DFT results

We ran r²SCAN+DMFT at 600 K with a fixed double counting on Ti2Co2NiCuInSn (Pmm2, No. 25) (double counting: fixed, bands: r2scan, kelvin: 600) and found that its magnetic ions' share of the states at the poorer edge of the gap by DMFT, taken as 0 if there is no gap or a wide band sets it is 0.00 % and its electronic heat capacity coefficient by DMFT is 28.8 mJ/(mol K²). We ran r²SCAN+U+rVV10 on CrCl3 (C2/m) and found that its isochoric heat capacity (50 K) is 19.6 J/(mol K), its isochoric heat capacity (100 K) is 49.6 J/(mol K), its isochoric heat capacity (200 K) is 80.0 J/(mol K), its isochoric heat capacity (298 K) is 89.6 J/(mol K), its isochoric heat capacity (600 K) is 97.2 J/(mol K) and its isochoric heat capacity (1000 K) is 98.8 J/(mol K). Measurements on it find a heat capacity of 91.8 J/(mol K) (298.15 K, evaluated compilation). We ran PBEsol+DMFT on NbCoNiAl (F-43m, No. 216) (-1% biaxial strain in the (001) plane) and found that its electronic heat capacity coefficient γ is 17.788 mJ/(mol K²). We ran r²SCAN+rVV10 on Na3MnNp2Te6 (C2/m, No. 12) and found that its energy above hull is 28 meV/atom, its cohesive energy is 3.75 eV/atom, its states at Fermi level is 0.23 per eV per atom, its unenhanced Sommerfeld coefficient is 6.5 mJ/(mol K²), its density is 6.13 g/cm³ and its formation energy with spin-orbit coupling is -1.086 eV/atom. When GdCo2B2 (I4/mmm, No. 139) is calculated with PBEsol+DMFT, the electronic heat capacity coefficient γ is 4.200 mJ/(mol K²). We ran DFT (r2SCAN) on MgO (P4_2/mnm, No. 136) and found that its lowest optical phonon at the zone centre (negative if imaginary) is 127.7 cm⁻¹, its mean linear thermal expansion coefficient at 300 K is 4.704 10⁻⁶/K, its mean Grüneisen parameter at 300 K is 0.681, its heat capacity at constant pressure at 300 K is 35.90 J/(mol K) and its entropy at 298.15 K is 29.06 J/(mol K). In the lab, MgO (Fm-3m) shows a heat capacity of 38.78 J/(mol K) and a standard entropy of 26.94 J/(mol K) (298.15 K). In the lab, MgO (periclase, Fm-3m) shows a linear thermal expansion coefficient of 13 10⁻⁶/K and a Grüneisen parameter of 1.53 (298 K). We ran DFT (r2SCAN) on LaScAu4Zn2 (R-3m, No. 166) and found that its energy above hull is 66 meV/atom, its cohesive energy is 3.72 eV/atom, its states at Fermi level is 0.59 per eV per atom, its unenhanced Sommerfeld coefficient is 11.12 mJ/(mol K²), its density is 11.49 g/cm³ and its formation energy with spin-orbit coupling is -0.668 eV/atom. We ran DFT (r2SCAN) on Fe3Ge (Pm-3n) and found that its energy above hull is 6 meV/atom, its cohesive energy is 4.54 eV/atom, its states at Fermi level is 0.33 per eV per atom, its unenhanced Sommerfeld coefficient is 3.08 mJ/(mol K²) and its density is 8.04 g/cm³. We ran r²SCAN+rVV10 on non-crystalline 57HfO2–23TiO2–20MgO (mol%) (remark: a learned potential made the glass) and found that its vibrational entropy at 300 K is 2.29 k_B per atom and its zero-point energy is 70.3 meV/atom. When NbZr2Zn3 (P4/mmm, No. 123) is calculated with PBEsol+DMFT, the electronic heat capacity coefficient γ is 9.930 mJ/(mol K²). When Y2SbTe (R3m) is calculated with r²SCAN+rVV10, the energy above hull is 64 meV/atom, the cohesive energy is 4.96 eV/atom, the states at Fermi level is 0.66 per eV per atom, the unenhanced Sommerfeld coefficient is 6.24 mJ/(mol K²), the density is 5.98 g/cm³ and the formation energy with spin-orbit coupling is -1.460 eV/atom. We ran DFT (r2SCAN) on Ba2Ag2Au (Amm2, No. 38) and found that its energy above hull is 56 meV/atom, its cohesive energy is 3.08 eV/atom, its states at Fermi level is 0.52 per eV per atom, its unenhanced Sommerfeld coefficient is 6.15 mJ/(mol K²), its density is 7.34 g/cm³ and its formation energy with spin-orbit coupling is -0.431 eV/atom. When a-Fe50Ta50 is calculated with DFT (r2SCAN) (remark: a learned potential made the glass), the vibrational entropy at 300 K is 4.22 k_B per atom and the zero-point energy is 29.7 meV/atom. We ran DFT (r2SCAN) on CaAl7 (Fm-3m, No. 225) and found that its energy above hull is 147 meV/atom, its cohesive energy is 3.39 eV/atom, its states at Fermi level is 0.34 per eV per atom, its unenhanced Sommerfeld coefficient is 6.32 mJ/(mol K²) and its density is 2.66 g/cm³. We ran PBEsol+DMFT on YCo (Cmcm, No. 63) and found that its electronic heat capacity coefficient γ is 4.836 mJ/(mol K²). We ran PET-OMat, harmonic, on a structure that the potential relaxed and DFT didn't on SrZnNiO3 (Pmmm, No. 47) and found that its ratio of the lowest phonon gap's upper edge to its lower (1 if there is no gap) by a learned potential is 1, its zero-point energy by a learned potential is 48.2 meV per atom and its vibrational entropy at 298 K by a learned potential is 150.0 J/(mol K). We ran DFT (r2SCAN) on Sc4GeN2S (P-6m2, No. 187) and found that its energy above hull is 91 meV/atom, its cohesive energy is 5.84 eV/atom, its states at Fermi level is 0.29 per eV per atom, its unenhanced Sommerfeld coefficient is 5.52 mJ/(mol K²) and its density is 4.36 g/cm³. We ran DFT (r2SCAN) on PdGa5 (I4/mcm) and found that its energy above hull is 12 meV/atom, its cohesive energy is 3.27 eV/atom, its states at Fermi level is 0.20 per eV per atom, its unenhanced Sommerfeld coefficient is 2.76 mJ/(mol K²) and its density is 7.36 g/cm³. We ran DFT (r2SCAN) on Zr3Co8Au (P3m1, No. 156) and found that its energy above hull is 52 meV/atom, its cohesive energy is 5.07 eV/atom, its states at Fermi level is 1.02 per eV per atom, its unenhanced Sommerfeld coefficient is 28.7 mJ/(mol K²), its density is 9.51 g/cm³ and its formation energy with spin-orbit coupling is -0.221 eV/atom. When Rh2PdAl (P4/mmm, No. 123) (on the lattice of Rh2CuAl) is calculated with PBEsol+DMFT, the electronic heat capacity coefficient γ is 10.892 mJ/(mol K²). When Ce2W2N5H (Amm2, No. 38) is calculated with DFT (r2SCAN), the energy above hull is 0.0 meV/atom, the cohesive energy is 6.11 eV/atom, the states at Fermi level is 0.62 per eV per atom, the unenhanced Sommerfeld coefficient is 14.5 mJ/(mol K²), the density is 9.89 g/cm³ and the formation energy with spin-orbit coupling is -1.088 eV/atom. When Ta3W2B5 (C2/c, No. 15) is calculated with a learned potential, harmonic, at constant volume, on a structure that the potential relaxed and DFT didn't, the harmonic heat capacity at 298 K by a learned potential is 186 J/(mol K). When YCuSb2 (P4/nmm, No. 129) is calculated with r²SCAN, harmonic, at constant volume, the harmonic heat capacity at 298 K by r2SCAN is 96.8 J/(mol K). When V2Ni3Ge (P6_3/mmc, No. 194) is calculated with DFT (r2SCAN), the energy above hull is 34 meV/atom, the cohesive energy is 4.81 eV/atom, the states at Fermi level is 0.48 per eV per atom, the unenhanced Sommerfeld coefficient is 6.78 mJ/(mol K²) and the density is 8.01 g/cm³.